Computed values

Crystal	Space group	System	Functional	Result	measured
hcp titanium	-	at 6 gigapascals	PBEsol	minimum optical phonon frequency ω_min at the Γ point (imaginary modes negative) 123.6 cm⁻¹; basal-plane ρ_e-ph at 300 K 48.42 μΩ cm; phonon-limited electrical resistivity ρ_c at 300 K 45.20 μΩ cm; electron-phonon interaction constant lambda 0.650; mean free path l_e of conduction electrons at 300 K 2.677 nm	Ti (hcp, P63/mmc) at ambient pressure: electron–phonon coupling constant = 0.38; Ti (hexagonal, P63/mmc) at ambient pressure: resistivity = 48 μΩ cm (single crystal, along c, 298 K); Ti (α, hexagonal close-packed, P63/mmc) at ambient pressure: resistivity = 45.35 μΩ cm (single crystal, in the basal plane, 298 K)
CHf2N2Nb	P3m1	-	PET-OMat-S (machine-learned potential)	minimum optical phonon frequency ω_min at the Γ point (imaginary modes negative) 92.89 cm⁻¹	-
PtAgCu2	R-3m	-	EAM (force field)	minimum optical phonon frequency ω_min at the Γ point (imaginary modes negative) 31.19 cm⁻¹	-
hexagonal sodium antimonide	P63/mmc	-	PBEsol	minimum optical phonon frequency ω_min at the Γ point (imaginary modes negative) 46.05 cm⁻¹	-
CoFe2Pt	R3m	-	EAM (force field)	minimum optical phonon frequency ω_min at the Γ point (imaginary modes negative) 61.33 cm⁻¹	-
Ta2WCN2	P-6m2	-	PET-MAD-S 1.6 (machine-learned potential)	minimum optical phonon frequency ω_min at the Γ point (imaginary modes negative) 107.4 cm⁻¹	-
AlB2-type MgB2	P6/mmm	at 5 GPa	PBEsol	minimum optical phonon frequency ω_min at the Γ point (imaginary modes negative) 358.6 cm⁻¹; basal-plane ρ_e-ph at 300 K 5.287 μΩ cm; phonon-limited electrical resistivity ρ_c at 300 K 4.942 μΩ cm; electron-phonon interaction constant lambda 0.561; mean free path l_e of conduction electrons at 300 K 21.58 nm	MgB2 (P6/mmm) at ambient pressure: resistivity = 9.6 μΩ cm (polycrystal, 300 K), electron–phonon coupling constant = 0.89 (polycrystal, 87.7% dense, by McMillan's formula, McMillan formula with Tc = 39 K)
antiperovskite Sr3NSb	Pm-3m	at 3 GPa	PBEsol	minimum optical phonon frequency ω_min at the Γ point (imaginary modes negative) 78.79 cm⁻¹	-
tungsten disulphide	-	nanosheet	r2SCAN	minimum optical phonon frequency ω_min at the Γ point (imaginary modes negative) 293.7 cm⁻¹	-
MgZnO2	P-6m2	-	PBEsol	minimum optical phonon frequency ω_min at the Γ point (imaginary modes negative) 197.2 cm⁻¹; lattice thermal conductivity (κ_xx + κ_yy + κ_zz)/3 at 300 K 28.32 W m⁻¹ K⁻¹; κ_lat ⊥ c at 300 K 22.86 W m⁻¹ K⁻¹; c-axis phonon thermal conductivity κ_ph at T = 300 K 39.22 W m⁻¹ K⁻¹; average κ_L at 300 K (isotopically pure) 29.38 W m⁻¹ K⁻¹	-
rhombohedral germanium monotelluride	-	-	CHGNet 0.3.0 (machine-learned potential)	minimum optical phonon frequency ω_min at the Γ point (imaginary modes negative) 43.69 cm⁻¹	-
TaMo2CN2	P-6m2	-	PET-MAD-S 1.6 (machine-learned potential)	minimum optical phonon frequency ω_min at the Γ point (imaginary modes negative) 125.0 cm⁻¹	-